According to r²SCAN, the scandium niobium nitride Sc4NbN5 (Immm, orthorhombic) has a volume per atom of 11.1 Å³/atom.
According to r²SCAN, the protactinium beryllium boride Pa2BeB10 (Pbam, orthorhombic) has a volume per atom of 9.4 Å³/atom.
At the optB86b-vdW level, TaCoPtZn intermetallic (I-4m2, tetragonal) shows a volume per atom of 14.0 Å³/atom.
At the r²SCAN+rVV10 level, the magnesium mercury iodide MgHgI3 (C2/m, monoclinic) shows a volume per atom of 37.6 Å³/atom.
At the LDA level, Sr3Al3SiGeNbO14 (P3, trigonal) shows a volume per atom of 12.4 Å³/atom.
According to GGA-PBEsol, the tungsten silicide W2Si (P-31m, trigonal) (+2% (0001) biaxial strain) has a volume per atom of 17.6 Å³/atom.
According to r²SCAN+rVV10, TlSe-type InGaSe2 (I4/mcm, tetragonal) has a volume per atom of 25.3 Å³/atom.
At the SevenNet-0 (machine-learned potential) level, Cu4ZnCdAl2Te8 (Amm2) (+0.5% biaxial strain in the (001) plane) shows a volume per atom of 28.7 Å³/atom.
At the r²SCAN level, the silver gold antimonide Ag2AuSb (I4/mmm, tetragonal) shows a volume per atom of 19.4 Å³/atom.
At the r²SCAN level, Li3PaPu3S8 (R-3m) shows a volume per atom of 23.2 Å³/atom.
According to r²SCAN+rVV10, the gold tin bismuth antimonide Au4SnBi2Sb (I4/mmm, tetragonal) has a volume per atom of 23.9 Å³/atom.
According to r²SCAN, Sc4AuAl12 (Im-3m) has a volume per atom of 17.5 Å³/atom.
At the BEEF-vdW level, the titanium rhodium nickel boride Ti2Rh4Ni2B (I4/mmm, tetragonal) shows a volume per atom of 13.1 Å³/atom.
At the r²SCAN+rVV10 level, P2H4I3 (C2/c, monoclinic) shows a volume per atom of 23.0 Å³/atom.
At the r²SCAN level, the sodium neodymium gallium sulfide NaNdGa4S8 (Fddd, orthorhombic) shows a volume per atom of 22.4 Å³/atom. In the lab, it shows a volume of 21.97 Å³/atom (diffraction).
According to vdW-DF3-opt1, the zirconium titanium cobalt selenide Zr3Ti3CoSe2 (P-62m, hexagonal) has a volume per atom of 16.9 Å³/atom.
At the rVV10 level, orthorhombic SiS2 (+1.5% [100] uniaxial strain) (remark: doubtful: it relaxed to a cell whose proportions differ from the given one's by over 8%) shows a volume per atom of 24.4 Å³/atom. Experiment gives unstrained SiS2 (Ibam) a volume of 24.65 Å³/atom (diffraction).
According to r²SCAN, the rubidium tungsten oxide Rb6W2O9 (I4/m, tetragonal) has a volume per atom of 21.9 Å³/atom.
At the HSE06+D3 level, C6H10O6 (C2, monoclinic) (under 6 GPa pressure) shows a volume per atom of 7.2 Å³/atom. In experiments on C6H10O6 (C2) at ambient pressure, the volume is 9.23 Å³/atom (296 K, diffraction).
At the LC-ωPBE level, the lithium lead chromium oxide Li2PbCrO4 (I-42m, tetragonal) shows a volume per atom of 12.0 Å³/atom.
At the r²SCAN level, MgPb2S2Se (I4mm) shows a volume per atom of 25.4 Å³/atom.
At the r²SCAN+D3(BJ)-ATM level, Au3GaTe4 (I-42m) shows a volume per atom of 29.6 Å³/atom.
At the r²SCAN level, La2Co2Sn (Cmmm) shows a volume per atom of 23.8 Å³/atom.
According to r²SCAN, LaPd2Au3 intermetallic (Imm2, orthorhombic) has a volume per atom of 19.3 Å³/atom.
At the r²SCAN level, Y2RhPtGa4 (Amm2) shows a volume per atom of 18.2 Å³/atom.
According to r²SCAN, the ruthenium gallium germanide Ru2GaGe (Fm-3m, cubic) has a volume per atom of 13.5 Å³/atom.
According to GGA-PBEsol, TaNbGa intermetallic (I4mm, tetragonal) has a volume per atom of 16.8 Å³/atom.
According to r²SCAN, a random alloy of CoCuMnSn (Fm-3m) has a volume per atom of 14.2 Å³/atom.
At the r²SCAN level, CaCu2SiS4 (I-42m, tetragonal) shows a volume per atom of 19.6 Å³/atom.
According to PET-OMat-S (machine-learned potential), MgGa3 intermetallic (I4/mmm, tetragonal) has a volume per atom of 19.0 Å³/atom.
According to r²SCAN, beta-MoSi2 (P6222) (-0.5% uniaxial strain along [11-20]) has a volume per atom of 13.3 Å³/atom. Measurements on unstrained MoSi2 (I4/mmm) find a volume of 13.42 Å³/atom (diffraction).
According to rev-vdW-DF2, Zr2TiSe4Te2 (C2/m, monoclinic) has a volume per atom of 26.3 Å³/atom.